r²SCAN gives L12 Ni3Ge (space group Pm-3m) (on the lattice of Ni3Si) a magnetic moment per atom of 0.0 μB per atom. r²SCAN predicts that Ca2ZrGeN4 (space group I-4, no. 82) has a magnetic moment per atom of 0.0 μB per atom. r²SCAN gives MgTi2B2O2 (space group R-3m, no. 166) a magnetic moment per atom of 0.0 μB per atom. r²SCAN gives Rh2InAl (space group Fm-3m, no. 225) a magnetic moment per atom of 0.0 μB per atom. r²SCAN+U gives Li2Ni2TeO6 (space group Cm, no. 8) a magnetic moment per atom of 0.0 μB per atom. r²SCAN predicts that YCo4Ga (space group Cmmm) has a magnetic moment per atom of 0.0 μB per atom. Measurements on YCo4Ga (alloy, P6/mmm) find a saturation moment per atom of 0.7167 μB (4 K, magnetisation to 9 T). r²SCANh predicts that Li2In2SiTe6 (space group Cc, no. 9) has a magnetic moment per atom of 0.0 μB per atom. r²SCAN+rVV10 gives Hg5Re2O10 (space group P21/c, no. 14) a magnetic moment per atom of 0.0 μB per atom. GGA-PBE predicts that ScSI (space group P63mc, no. 186) has a magnetic moment per atom of 0.0 μB per atom. r²SCAN+rVV10 gives TaMoTe4 (space group Pm) a magnetic moment per atom of 0.0 μB per atom. r²SCAN gives NiAs-type titanium monosulfide a magnetic moment per atom of 0.0 μB per atom. r²SCAN+rVV10 gives RePN4 (space group R-3m, no. 166) a magnetic moment per atom of 0.0 μB per atom.